{"compound": "MoPt3", "space_group": "No. 139", "method": "r2SCAN meta-GGA", "energy of formation [eV per atom]": -0.28}
{"compound": "Ba4PoTe3", "space_group": "No. 221", "method": "r2SCAN meta-GGA", "energy of formation [eV per atom]": -2.06}
{"compound": "Ti4C2AsSe", "space_group": "No. 187", "method": "MACE-MPA-0 (machine-learned potential)", "energy of formation [eV per atom]": -0.99}
{"compound": "C28H34CdN6O10", "space_group": "No. 2", "method": "r²SCAN+rVV10", "energy of formation [eV per atom]": -0.36}
{"compound": "Mg10Si3O14(OH)4", "space_group": "Pnn2", "method": "r²SCANh", "energy of formation [eV per atom]": -2.72, "measured": "Mg10Si3O14(OH)4 (superhydrous B, Pnnm): formation enthalpy -9328 kJ/mol, or -2.762 eV/atom (298 K, drop-solution calorimetry)"}
{"compound": "Zr4GaB", "space_group": "No. 124", "method": "r2SCAN meta-GGA", "energy of formation [eV per atom]": -0.43}
{"compound": "MnP-type NiSi", "space_group": "Pnma", "method": "OFR2", "energy of formation [eV per atom]": -0.49, "measured": "formation enthalpy -86.3 kJ/mol, or -0.447 eV/atom"}
{"compound": "PtCu2", "space_group": "No. 12", "method": "SevenNet-0 (machine-learned potential)", "energy of formation [eV per atom]": -0.13}
{"compound": "oldhamite (calcium sulfide)", "method": "DFT-LDA", "energy of formation [eV per atom]": -2.30, "measured": "formation enthalpy -480 kJ/mol (298 K)"}
{"compound": "LaYRhPd", "space_group": "No. 38", "method": "r2SCAN meta-GGA", "energy of formation [eV per atom]": -0.83}
{"compound": "K2Cu2PaSe4", "space_group": "No. 12", "method": "r²SCAN+rVV10", "energy of formation [eV per atom]": -1.19}
{"compound": "Pb31VSe32", "space_group": "Pm-3m", "method": "DFT-LDA", "energy of formation [eV per atom]": -0.50}
{"compound": "Ca4BiNSe", "space_group": "Cmcm", "method": "r²SCAN+rVV10", "energy of formation [eV per atom]": -1.47}
{"compound": "Ca2CuF6", "space_group": "No. 136", "method": "r²SCAN+U", "energy of formation [eV per atom]": -3.38}
{"compound": "Hf6Zn5Ga", "space_group": "Immm", "method": "r2SCAN meta-GGA", "energy of formation [eV per atom]": -0.26}
{"compound": "CsAuC2", "space_group": "No. 123", "method": "r2SCAN meta-GGA", "energy of formation [eV per atom]": 0.12}
{"compound": "Pb2MnO4", "space_group": "No. 114", "method": "DFT (PBEsol)", "energy of formation [eV per atom]": -1.42}
{"compound": "Na2AgAsSe4", "space_group": "No. 82", "method": "DFT (PBEsol)", "energy of formation [eV per atom]": -0.44}
{"compound": "ScVN2", "space_group": "No. 166", "method": "r2SCAN meta-GGA", "energy of formation [eV per atom]": -1.68}
{"compound": "Mg2CdZnTe4", "space_group": "P-4m2", "method": "r2SCAN meta-GGA", "energy of formation [eV per atom]": -0.80}
{"compound": "Ti2Fe", "space_group": "No. 139", "method": "PET-OMat-S (machine-learned potential)", "energy of formation [eV per atom]": -0.25}
{"compound": "C13H12O2S2", "space_group": "No. 4", "method": "r²SCAN+rVV10", "energy of formation [eV per atom]": -0.12}
{"compound": "Nb2Ta4Mo3", "space_group": "P-3m1", "method": "DFT (PBEsol)", "energy of formation [eV per atom]": -0.10}
{"compound": "CoTa2O6", "space_group": "P321", "method": "r²SCAN+U", "energy of formation [eV per atom]": -2.80}